DFT results

crystal, space group, functional, r2SCAN gap without the coupling [eV], observed
SnBaRb2Se4, I-42m, DFT-r2SCAN, 2.30, -
CuK5TeS2, P4/mmm, DFT-r2SCAN, 1.90, -
SnZrBa2O6, Fm-3m, DFT-r2SCAN, 4.79, "BaZr0.5Sn0.5O3 (alloy, Pm-3m): band gap 4.2 eV (UV-vis diffuse reflectance at room temperature)"
Na3HF2, Immm, DFT-r2SCAN, 5.15, -
Bi2La2O7, P21, DFT-r2SCAN, 0.85, -
Fr3H2Br, P-3m1, DFT-r2SCAN, 2.71, -
Cu2CaF8, I422, DFT-r2SCAN, 1.76, -